First-principles data

ilmenite-type sodium bismuthate by DFT-HSE06 => calculated band gap E_g 2.6 eV; vs experiment: band gap = 2.6 eV
AlIn2N3 (P-3m1, No. 164), -1.2% uniaxial strain along [0001] by revPBE => calculated minimum direct band gap 1.399 eV
Ni5O7H4 (C2, No. 5) by DFT-r2SCAN => heat of formation -1.1 eV per atom
sodium calcium orthosilicate (P213, No. 198) by DFT-r2SCAN => r2SCAN-calculated ε_inf 2.68
tantalum (Im-3m, No. 229), at 12 GPa by DFT-PBE => average DOS within approximately ±0.2 eV of the Fermi level 1.275 states/eV per atom, Fermi-surface average of v_F 6.253 10⁵ m/s
3R-molybdenum ditelluride by an independent-particle absorption spectrum (r2SCAN+D4, shifted to HSE06's gap) (remark: by direct transitions alone, 0.19 eV above the indirect gap) => absorption onset (α = 1 μm⁻¹) 1.47 eV
cubic indium nitride, -2.4% biaxial strain in the (001) plane, other dimensions held by GFN1-xTB (tight binding) => E_strain 11.30 meV atom⁻¹, avg. in-plane stress (+ = tension) -4.585 GPa
sodium tetraiodoaluminate (Pnma, No. 62) by r2SCAN+rVV10 => mass per unit volume 3.90 g cm⁻³, energy of cohesion 2.79 eV per atom
ordered Cd0.75Zn0.25Te (P-43m, No. 215) by r2SCAN+rVV10 => mass per unit volume 5.55 g cm⁻³, energy of cohesion 2.36 eV per atom
AlRu6Fe2Si3 (P4/mmm, No. 123) by DFT-r2SCAN => mean atomic volume 13 Å3/atom
BiAgSr (P63/mmc, No. 194), (10-11) face by r2SCAN+rVV10 => surface energy 0.7 J/m2
monoclinic indium tantalate by DFT-r2SCAN => heat of formation -2.7 eV per atom
AlLi3P2 (Ibam, No. 72) by DD-r2SCANH => bandgap difference (lowest direct − fundamental, DD-r2SCANH) 0.30 eV
antifluorite K2O (Fm-3m) by PET-OMAD-S (machine-learned potential) => mean atomic volume 21 Å3/atom; vs experiment: volume = 22.22 Å³/atom (diffraction)
Pd2MgLi (Fm-3m, No. 225) by DFT-r2SCAN => net magnetization 0.0 Bohr magnetons per atom
Al2La3I2 (C2/m, No. 12) by DFT-PBE => heat of formation -0.9 eV per atom
Na2MgPb (P63/mmc) by DFT-r2SCAN => net magnetization 0.0 Bohr magnetons per atom
bismuth pentafluoride (I4/mcm, No. 140) by r2SCAN+D4 => mass per unit volume 7.61 g cm⁻³, energy relative to the most stable decomposition products 242 meV atom⁻¹, density of states at the Fermi energy 0.16 per eV per atom; vs experiment: BiF5 (I4/m): density = 5400 kg/m³ (298 K)
Cd3S2Se (I-4m2) by DFT-PBEsol => harmonic average of the effective mass of holes over crystal directions 0.222 m_0
rock-salt PbSe (Fm-3m), +2.4% uniaxial strain along [001] by DFT-PBEsol => mean atomic volume 29 Å3/atom; vs experiment: unstrained PbSe (Fm-3m): volume = 28.67 Å³/atom (298 K, diffraction)
Pd6Eu2P3 (P-62m, No. 189) by r2SCAN+rVV10 => mass per unit volume 8.97 g cm⁻³, energy relative to the most stable decomposition products 19 meV atom⁻¹, energy of cohesion 4.72 eV per atom, density of states at the Fermi energy 0.63 per eV per atom
face-centered cubic aluminum, at 12 GPa by EAM (force field) => mean atomic volume 15 Å3/atom; vs experiment: Al (Fm-3m) at ambient pressure: volume = 16.41 Å³/atom (diffraction)
SiAsH (R-3, No. 148) by DFT-HSE06 => calculated minimum vertical gap between the valence and conduction bands 3.08 eV
Cr3Ti3BP2 (P-62m, No. 189) by DFT-r2SCAN => maximum local magnetic moment 1.34 μB, μ_0M 0.34 T, absolute spin polarisation at the Fermi level 71 %, energy of the lowest non-ferromagnetic order relative to the ferromagnetic state 43 meV per magnetic atom
MgCa3Ge5O14 (P321, No. 150) by r2SCAN, of the electrons alone, at long wavelengths => optical refractive index 1.804, birefringence magnitude 0.016
LuYRh4 (F-43m) by r2SCAN+rVV10 => mass per unit volume 10.94 g cm⁻³, energy relative to the most stable decomposition products 3 meV atom⁻¹, energy of cohesion 6.14 eV per atom, density of states at the Fermi energy 0.50 per eV per atom
ordered Mg0.5Zn0.5Se (R-3m, No. 166) by DFT-PBEsol => bulk elastic modulus 73 GPa
ordered GeTe0.5Se0.5 (R3m, No. 160) by DFT-HSE06 => calculated band gap E_g 0.8 eV
ordered CdSe0.25Te0.75 (P-4m2, No. 115) by PET-OMAD-S (machine-learned potential) (remark: without LO-TO splitting) => ω_max(Γ) 169 cm⁻¹
NaNSiO (R3m) by DFT-PBE => mean atomic volume 17 Å3/atom
plutonium monosulfide (R-3m, No. 166) by the Hubbard-I limit (on PBEsol, with multiplets scaled as the lanthanides' are) => f-ion valence in the Hubbard-I approximation 3, VB → f electron transfer energy in the Hubbard-I limit 1.6 eV
Ni2LaSi2 (I4/mmm, No. 139) by DFT-PBEsol => phonon resistivity ρ_ph perpendicular to c at T = 300 K 32.45 μΩ·cm, c-axis electron-phonon resistivity at 300 K 18.19 μΩ·cm, electron-phonon coupling strength λ 0.457, mean free path of electrons at 300 K 5.390 nm